Calculations on Zn2Cu9Y3 (Immm, No. 71) with r²SCAN yield an interband ε2 at 3 eV of 8.2 and an interband ε2 at 5 eV of 5.0. Calculations on Ce2LiKSe4 (Cmcm, No. 63) with r2SCAN+rVV10 yield a mean Bader charge on potassium atoms of 0.83 e, a mean Bader charge on lithium atoms of 0.87 e, a mean Bader charge on cerium atoms of 1.80 e and a mean Bader charge on selenium atoms of -1.33 e. With HSE06, we obtain for the (010) face of TaFeSr2O6 (P2_1/c, No. 14) (8.4 Å slab) (remark: not the ground state) a surface ionization potential (IP) of 6.36 eV. With r2SCAN+rVV10 with HSE06 band edges, we obtain for N_S in InRb6P3S14 (C2/c, No. 15) (8f (0.13, 0.39, 0.24), growth conditions giving the lowest defect formation energy) a formation energy at the VBM for charge state +1 of 1.69 eV, a formation energy at the VBM for charge state 0 of 2.06 eV and a formation energy at the VBM for charge state -1 of 3.59 eV. With r²SCAN, we obtain for ErRb3F6 (Fm-3m, No. 225) a heat of formation of -3.54 eV per atom. With MACE-MPA-0 (machine-learned potential), we obtain for a neutral Rh-on-B antisite in ScRh2CoB (P4/mmm) (30-atom cell, from the pure elements) a formation energy of 2.72 eV. Calculations on HgNd (Pm-3m, No. 221) with HSE06 (remark: doubtful: the run may have ended in a false, metastable or unconverged electronic or spin state) yield a V/N of 30.7 Å^3/atom. In the lab, HgNd (Pm-3m) shows a volume of 26.98 Å³/atom (diffraction). With LDA, we obtain for PNS (I2_12_12_1, No. 24) a heat of formation of -0.33 eV per atom. With r2SCAN+U, we obtain for InGeMoO6 (P4_2nm, No. 102) a mean Bader charge on indium atoms of 2.04 e, a mean Bader charge on germanium atoms of 2.56 e, a mean Bader charge on molybdenum atoms of 2.70 e and a mean Bader charge on oxygen atoms of -1.22 e. With WC, we obtain for Al3VZr2 (R-3m, No. 166) (ferromagnetic configuration) (remark: doubtful: it includes the strain energy of another functional's geometry) a heat of formation of -0.41 eV per atom. With HSE06, we obtain for Mg on Zr's site next to Ti on Zr's site in monoclinic ZrO2 (P21/c) (remark: the host may rearrange around Mg_Zr–Ti_Zr(+2); the host may rearrange around Mg_Zr(+2); the host may rearrange around Ti_Zr(+2)) a complex binding energy (positive if bound) for Fermi level at the host's own trapped hole's level of -0.33 eV. Calculations on AuFeSr2P2 (P-6m2, No. 187) with WC (remark: not the ground state) yield an electronic DOS in a window of about ±0.2 eV centered on the Fermi energy of 0.781 states/eV per atom, a spin polarisation of the electronic states near the Fermi level of -77.45 % and a largest local spin magnetic moment μ_spin of 2.239 μB. With PBEsol, we obtain for VNiO4 (P2/c, No. 13) (under uniaxial strain of -0.75% in the [010] direction) a V/N of 9.1 Å^3/atom. Calculations on TcRb3O3 (Cmcm, No. 63) with r²SCAN yield a calculated VBM–CBM gap of 1.84 eV. Calculations on C12H17NO3 (P-1, No. 2) with HSE06 yield a calculated VBM–CBM gap of 4.87 eV. Calculations on AuAsSe (Cm) with r2SCAN+D3(BJ) yield an average of the 7 shortest interatomic distances from the Se site of 2.929 Å. With WC, we obtain for MgO2 (Pa-3, No. 205) a lowest zone-centre optic mode frequency (negative when imaginary) of 214.8 cm⁻¹. With r2SCAN+U, we obtain for a statistically disordered mixed crystal of Mg0.375Ni0.625O (Fm-3m, No. 225) an enthalpy of mixing of -7.3 meV/atom, a regular-solution coefficient of the mixing energy of -0.062 eV per shared site, a theoretical density of 5.58 g/cm^3 and a volume expansion relative to Vegard's rule of -0.1 %. Calculations on GaTa4Se8 (F-43m) with r²SCAN yield a D(EF) with spin-orbit interaction of 0.58 per eV per atom. Calculations on alpha-As4S4 with G₀W₀@r2SCAN (with r2SCAN's spin-orbit coupling added) yield a calculated min. direct gap (G0W0, incl. SOC) of 3.08 eV and a smallest vertical gap minus band gap by single-shot GW including spin-orbit effects of 0.13 eV. With HSE06, we obtain for interstitial Sb in InAl3Sb4 (P-43m) (remark: further charges may be stable) an ε(-/+) − Ev of 0.98 eV and an Ec − ε(-/+) of 0.53 eV. Calculations on HfTe2S6 (C2/m, No. 12) with r2SCAN+rVV10 shifted to the HSE06 gap yield a n(0) of 3.52, an electronic part of the relative permittivity (εel) of 12.4, a real refractive index (589 nm) of 4.78, a double refraction at long wavelengths of 0.857, a birefringence at 589 nm of 2.012 and an energy at which direct absorption first reaches 1 per micrometre of 1.59 eV. Calculations on holes in CaAl2O4 (P21/c) with r2SCAN + spin-orbit coupling (remark: The holes are so heavy that they may hop rather than move in bands, which the calculation assumes) yield a S at carrier concentration 1e+18 cm⁻³ and T = 300 K of 775 μV/K, a S at carrier concentration 1e+19 cm⁻³ and T = 300 K of 577 μV/K, a S at carrier concentration 1e+20 cm⁻³ and T = 300 K of 378 μV/K and a S at carrier concentration 1e+21 cm⁻³ and T = 300 K of 173 μV/K. With r2SCAN+rVV10, we obtain for N2BrCl (C2/c, No. 15) a V/N of 25.6 Å^3/atom. Calculations on Ca2InGa (P4/mmm) with r²SCAN yield a n(In 5s) per atom summed over filled states of 1.6, an occupied In 5s band center relative to the Fermi level of -5.37 eV, a n(In 5p) per atom summed over filled states of 2.7, an occupied In 5p band center relative to the Fermi level of -1.59 eV, a n(Ga 4s) per atom summed over filled states of 1.6 and an occupied Ga 4s band center relative to the Fermi level of -5.79 eV. Calculations on BiZrHfAs (P6_3mc, No. 186) with r²SCAN yield a position of the reflectivity dip of 670 nm and a reflectivity at the dip wavelength of 44 %. Calculations on FeTaTe2 (Cm) with HSE06 yield a calculated band gap energy Eg of the free-standing monolayer of 0.45 eV. With r2SCAN with HSE06 band edges, we obtain for Sn_As in boron subarsenide (B6As) (at the allowed chemical potentials that minimize its formation energy) (remark: further charges may be stable) a midgap formation energy of 1.86 eV. Calculations on MoMg3P4 (Pmn2_1, No. 31) with HSE06 yield a lowest zone-centre optic mode frequency (negative when imaginary) of 58.91 cm⁻¹. Calculations on CdHg2La (Fm-3m, No. 225) with r²SCAN yield a n(Cd 4d) per atom summed over filled states of 10 and an occupied Cd 4d band center relative to the Fermi level of -9.19 eV. With HSE06, we obtain for ZnFe3C (R-3m, No. 166) a calculated VBM–CBM gap of 0.00 eV. Calculations on PtVGe (P2_1/m, No. 11) with PET-OMat-S (machine-learned potential) yield a lowest zone-centre optic mode frequency (negative when imaginary) of 89.98 cm⁻¹.